compound  symmetry  functional  result  experiment
bismuth silicon oxide  I23  LDA  elastic constant C33 145 GPa; elastic constant C44 29.7 GPa; elastic constant C66 29.7 GPa  C44 = 24.7 GPa (cubic, single crystal, 298 K)
W4Pt  R-3m  GGA-PBEsol  elastic constant C33 574.0 GPa; elastic constant C44 94.47 GPa; Drude plasma energy (mean over directions) 4.834 eV; Drude plasma energy (in the basal plane) 4.327 eV; Drude plasma energy (along c) 5.715 eV; resistivity times mean free path, ρλ (mean over directions) 9.459 10⁻¹⁶ Ω m²  -
Mg2Pb  Fm-3m  r2SCAN+D4  elastic constant C33 81.6 GPa; elastic constant C44 37.3 GPa; elastic constant C66 37.3 GPa  C44 = 30.9 GPa
ceria (cerium(IV) oxide)  Fm-3m  PBE+D3  elastic constant C33 342 GPa; elastic constant C44 53.6 GPa; elastic constant C66 53.6 GPa  C44 = 60 GPa (Brillouin scattering)
KLi2Sb  R3m  GGA-PBEsol  elastic constant C33 33.06 GPa; elastic constant C44 2.35 GPa; Poisson's ratio (Hill average) 0.265  -
α-ZrCr2  -  rev-vdW-DF2  elastic constant C33 252 GPa; elastic constant C44 55.3 GPa; elastic constant C66 55.3 GPa  -
rock salt lithium chloride  -  optB86b-vdW  elastic constant C33 62.9 GPa; elastic constant C44 26.4 GPa; elastic constant C66 26.4 GPa  C44 = 24.6 GPa (NaCl structure, single crystal, 298 K, adiabatic, ultrasonic)
Sr(NO3)2  Pa-3  r2SCAN+rVV10  elastic constant C33 53.2 GPa; elastic constant C44 22.0 GPa; elastic constant C66 22.0 GPa  C44 = 15.9 GPa (293 K, ultrasonic)